Simulation summary

r²SCAN predicts that MgTiNb (P4/nmm) has a mean Bader charge (Mg) of 0.68 e, a mean Bader charge (Ti) of 0.25 e and a mean Bader charge (Nb) of -0.93 e. r²SCAN predicts that HfWZn4 (F-43m) has a volume of 14.7 Å³/atom. r²SCAN+rVV10 gives AcNa3Pm2S6 (C2/m) (remark: 4f levels left out) an energy above hull of 10 meV/atom, a density of 4.35 g/cm³ and a formation energy with spin-orbit coupling of -2.088 eV/atom. r²SCAN+U gives NiO3Pt (R-3) an electron density of states mass of 8.0 m_e, an effective density of conduction states at 300 K of 5.7e+20 per cm³, a distance to the next conduction band of its spin of 0.01 eV, a hole mass of 9.7 m_e, a hole density of states mass of 16 m_e and an effective density of valence states at 300 K of 1.7e+21 per cm³. HSE predicts that Ag2F8LuNa (I422) has a calculated least direct gap of 3.20 eV. r²SCAN+rVV10 predicts that Cs2KO3Tl (C2/m) has a field gradient Vzz (K) of 3.03 ×10²¹ V/m², a field gradient's asymmetry (K) of 0.78, a quadrupole coupling size (K) of 4.42 MHz, a highest NQR line (K) of 2.42 MHz, a field gradient Vzz (Tl) of 30.9 ×10²¹ V/m² and a field gradient's asymmetry (Tl) of 0.29. r²SCAN+U predicts that BiMnO5V (P-1) has a bulk modulus of 59 GPa. r²SCAN+U+rVV10 gives Pb3VBr2Cl6 (C2/m) an energy above hull of 95 meV/atom, a density of 4.88 g/cm³ and a formation energy with spin-orbit coupling of -1.204 eV/atom. r²SCAN predicts that Sr2Ca2Pd15 (R-3m) has an interband ε2 (0.5 eV) of 61, an interband ε2 (0.75 eV) of 53, an interband ε2 (1 eV) of 41, an interband ε2 (1.25 eV) of 29, an interband ε2 (1.5 eV) of 22 and an interband ε2 (2 eV) of 18. r²SCAN+U+rVV10 gives CsCoRhCl6 (C2) an energy above hull of 45 meV/atom and a density of 3.25 g/cm³. r²SCAN+rVV10 with HSE06 band edges gives the Al (100)/monolayer WSi2N4 junction (remark: this method failed a lab check: a barrier's change between two contacts, against spectra) an electron barrier of 1.248 eV and a hole barrier of 1.446 eV. r²SCAN+rVV10 gives amorphous silicon magnesium aluminum oxide (Mg/(Si+Mg+Al) = 0.15, Al/(Si+Mg+Al) = 0.06) (remark: a learned potential made the glass) a density of 2.408 g/cm³, a Young's modulus of 74.106 GPa, a mean coordination of the cations of 4.094, a mean bond length of 1.699 Å and a formation energy of -2.966 eV/atom. r²SCAN+rVV10 and r²SCAN gives AlAsSe3 (C2/m) an electron Frohlich coupling of 0.510, an electron polaron binding of 16 meV, an electron polaron mass of 0.33 m_e and a mean longitudinal polar phonon of 33 meV. GGA-PBEsol predicts that CsFr2H3 (I4/mmm) (using the Fr2RbH3 cell parameters) has a lowest optical phonon at the zone centre (negative if imaginary) of 22.33 cm⁻¹, a mean electronic relative permittivity of 3.777, a long-wavelength refractive index (mean over directions) of 1.943 and a birefringence (extraordinary less ordinary index) of -0.002. optB86b-vdW predicts that FeGa3Ir4La2 (P-4m2) (remark: not the ground state) has a density of states within about 0.2 eV of the Fermi level of 0.718 states/eV per atom, a spin polarisation near the Fermi level of -30.66 % and a largest spin moment on one atom of 2.705 μB. HSE gives AlGeH3CO3 (R-3) a calculated band gap of 5.99 eV. r²SCAN predicts that AuRhSn2 (P-3m1) has a shear modulus of 38.7 GPa, a Young's modulus of 105 GPa, a Poisson ratio of 0.35, a density of 10.8 g/cm³, a hydrostatic bulk modulus of 118 GPa and a universal anisotropy index of 1.5. r²SCAN+DMFT at 600 K with a fixed double counting gives HHfMnSi (P4/nmm) (double counting: fixed, bands: r2scan, kelvin: 600) a magnetic ions' share of the states at the poorer edge of the gap by DMFT, taken as 0 if there is no gap or a wide band sets it of 0.00 %. r²SCAN+rVV10 with HSE06 band edges gives a MgGeO3 (11-1) (C2/c)/Cu2MgSiSe4 (010) (Pmn2_1) junction a valence offset (film less substrate) of -3.03 eV and a conduction offset (film less substrate) of -0.560 eV. r²SCAN gives AuFNi (Cmc2_1) a net magnetic moment of 0.00 μB/atom. r²SCAN gives a random alloy of Fe0.75Mn0.25Pd (P4/mmm) a mean nearest neighbour distances (Fe–Fe) of 2.71 Å, a mean nearest neighbour distances (Fe–Mn) of 2.85 Å, a mean nearest neighbour distances (Fe–Pd) of 2.69 Å, a mean nearest neighbour distances (Mn–Mn) of 2.89 Å and a mean nearest neighbour distances (Mn–Pd) of 2.68 Å. r²SCAN+U predicts that AgMnO7P2 (P2_1/c) has an electron density of states mass of 4.1 m_e, an effective density of conduction states at 300 K of 2.1e+20 per cm³, a distance to the next conduction band of its spin of 0.00 eV, a distance to the conduction bottom of the other spin of 2.24 eV, a hole mass of 4.1 m_e and a hole density of states mass of 4.2 m_e. r²SCAN+D3(BJ) gives C18H8N4O2 (C2/m) (at 1 GPa) a hole mass (harmonic mean over directions) of 1.806 m_e. r²SCAN+U predicts that AcFeO6ReSr (P4/mmm) has a density of 8.53 g/cm³ and an energy above competing phases of 48 meV/atom. r²SCAN+rVV10 gives C4H14MnN8O6 (P-1) an other spins edge below the valence band top of 1.59 eV and an other spins edge above the conduction band bottom of 0.02 eV. r²SCAN+rVV10 gives ZrSiTe4 (Cmc21) an electron mass within layers of 0.43 m_e, an electron density of states mass of 0.80 m_e, an effective density of conduction states at 300 K of 1.8e+19 per cm³, a distance to the next conduction band of 0.00 eV, a hole mass of 0.58 m_e and a hole mass within layers of 0.56 m_e. HSE gives C on the O site in parawollastonite (CaO3Si) (4e (0.27, 0.12, 0.39)) a transition level above valence band (-1/-2) of 5.20 eV and a transition level below conduction band (-1/-2) of 1.51 eV. r²SCAN+D3(BJ)-ATM gives P on the Te site in Hf3S3Se2Te (P3m1) (sublattice concentration 1/4) a density of states within about 0.4 eV of the Fermi level of 0.105 states/eV per atom. r²SCAN+U predicts that KFe(SO4)2·H2O (P21/m) has a rms displacement at 298 K (K, a) of 0.123 Å, a rms displacement at 298 K (K, b) of 0.153 Å, a rms displacement at 298 K (K, c) of 0.155 Å, a rms displacement at 298 K (Fe, a) of 0.105 Å, a rms displacement at 298 K (Fe, b) of 0.082 Å and a rms displacement at 298 K (Fe, c) of 0.101 Å. r²SCAN gives SSe2Sr3 (P-3m1) a lattice constant a of 4.380 Å, a lattice constant c of 10.74 Å, a density of 4.214 g/cm³, a mean distance to the nearest neighbour of 3.087 Å, a shortest distance from S to its first shell of neighbours of 3.054 Å and a longest distance from S to its first shell of neighbours of 3.054 Å. r²SCAN+rVV10 predicts that CaGa2 (P6_3/mmc) has a formation energy of -0.61 eV/atom. As measured, CaGa2 (P63/mmc) has a formation enthalpy of -116 kJ/mol (at 298 K, by liquid-gallium solution calorimetry). r²SCAN shifted to the HSE06 gap predicts that BaO2Pt (Cmcm) has a refractive index at 589 nm (along a) of 2.27, a refractive index at 589 nm (along b) of 2.22 and a refractive index at 589 nm (along c) of 2.95.